When unstrained Sn (Fd-3m) is measured, the volume is 34.19 Å³/atom (diffraction).
Q: What does DFT (PBEsol) give for alpha-Sn (Fd-3m) (-1.5% biaxial strain in the (001) plane)?
A: The volume per atom is 34.5 Å^3/atom.